[PBEsol] calcite calcium carbonate [#167] (remark: without LO-TO splitting): top zone-centre optical mode = 1432 cm⁻¹; vs measured: CaCO3 (calcite, R-3c): highest zone-centre phonon = 1440 cm⁻¹ (powder, film, micro-Raman)
[r2SCAN+D4] YBiO2Cl2 [P4/nmm] (remark: without LO-TO splitting): top zone-centre optical mode = 563 cm⁻¹
[PBEsol] Si2P2O [Cmc21] (remark: without LO-TO splitting): top zone-centre optical mode = 879 cm⁻¹
[r2SCAN+D4] LuSeF [#59] (remark: without LO-TO splitting): top zone-centre optical mode = 367 cm⁻¹
[r2SCAN] BiPO4 [P21/m] (remark: without LO-TO splitting): top zone-centre optical mode = 1065 cm⁻¹; vs measured: BiPO4 (P21/c): highest zone-centre phonon = 1076 cm⁻¹ (FTIR of powder)
[PET-OMAD-S (machine-learned potential)] ordered Sn0.2Si0.8C [#156], (0001)-plane biaxial strain: +0.8% (remark: without LO-TO splitting): top zone-centre optical mode = 889 cm⁻¹
[r2SCAN] Y2Be3Si9O24 [P6/m] (remark: without LO-TO splitting): top zone-centre optical mode = 1235 cm⁻¹
[PBEsol] 2H-silicon, at 8 GPa (remark: without LO-TO splitting): top zone-centre optical mode = 542 cm⁻¹; vs measured: Si (4-layer polytype, P63/mmc) at ambient pressure: highest zone-centre phonon = 516 cm⁻¹ (powder, Raman at room temperature)
[PBEsol] AlB2-type YB2 [P6/mmm], +2% uniaxial strain along [11-20], other dimensions held (remark: without LO-TO splitting): top zone-centre optical mode = 629 cm⁻¹
[r2SCAN] ordered Si0.5Ge0.25Sn0.25 [#25] (remark: without LO-TO splitting): top zone-centre optical mode = 451 cm⁻¹
[r2SCAN] rubidium tetrafluoroborate (RbBF4) [#141] (remark: without LO-TO splitting): top zone-centre optical mode = 1097 cm⁻¹
[PBEsol] palladinite (palladium(II) oxide), at 15 GPa (remark: without LO-TO splitting): top zone-centre optical mode = 660 cm⁻¹; vs measured: PdO (P42/mmc) at ambient pressure: highest zone-centre phonon = 651 cm⁻¹ (B1g, highest of Raman-active modes only, Raman scattering)
[PBEsol] cubic cobalt diselenide [#205] (remark: without LO-TO splitting): top zone-centre optical mode = 266 cm⁻¹
[r2SCAN] double perovskite Ba2YBiO6 [#225] (remark: without LO-TO splitting): top zone-centre optical mode = 719 cm⁻¹
[PET-OMat-S (machine-learned potential)] CsCl-type IrAl (remark: without LO-TO splitting): top zone-centre optical mode = 279 cm⁻¹
[r2SCAN] trigonal magnesium antimonide (remark: without LO-TO splitting): top zone-centre optical mode = 251 cm⁻¹
[r2SCAN+D4] BiAuO2 [#15] (remark: without LO-TO splitting): top zone-centre optical mode = 620 cm⁻¹
[r2SCAN] Cs2Li2HfTe4 [#12] (remark: without LO-TO splitting): top zone-centre optical mode = 359 cm⁻¹
[PBEsol] GaBP2 [#156] (remark: without LO-TO splitting): top zone-centre optical mode = 707 cm⁻¹
[PBEsol] Ge5Si [#119] (remark: without LO-TO splitting): top zone-centre optical mode = 390 cm⁻¹
[PET-OMat-S (machine-learned potential)] WMoGe [#160] (remark: without LO-TO splitting): top zone-centre optical mode = 250 cm⁻¹
[PBEsol] Hf4CN3 [Pm-3m] (remark: without LO-TO splitting): top zone-centre optical mode = 587 cm⁻¹
[r2SCAN+rVV10] BiInTe3 [#160] (remark: without LO-TO splitting): top zone-centre optical mode = 153 cm⁻¹
[r2SCAN] TaVC2 [#187] (remark: without LO-TO splitting): top zone-centre optical mode = 682 cm⁻¹
[r2SCAN+rVV10] K2MoSe4 [#62] (remark: without LO-TO splitting): top zone-centre optical mode = 367 cm⁻¹
[PBEsol] cooperite (platinum monosulfide) (remark: without LO-TO splitting): top zone-centre optical mode = 478 cm⁻¹
[EAM (force field)] Ti2PtAl [#156] (remark: doubtful: it relaxed to a cell whose proportions differ from the given one's by over 8%; without LO-TO splitting): top zone-centre optical mode = 275 cm⁻¹
[LDA] Lu [P63/mmc] (remark: without LO-TO splitting): top zone-centre optical mode = 129 cm⁻¹
[PET-OMat-S (machine-learned potential)] Al3PN2 [I-4m2] (remark: without LO-TO splitting): top zone-centre optical mode = 618 cm⁻¹
[r2SCAN] sodium peroxydisulfate (Na2S2O8) [#2] (remark: without LO-TO splitting): top zone-centre optical mode = 1300 cm⁻¹
[r2SCAN] B1 scandium monosulfide, (111)-plane biaxial strain: +1% (remark: without LO-TO splitting): top zone-centre optical mode = 310 cm⁻¹
[r2SCAN] ordered Na0.5Li0.5BiTe2 [#166] (remark: without LO-TO splitting): top zone-centre optical mode = 227 cm⁻¹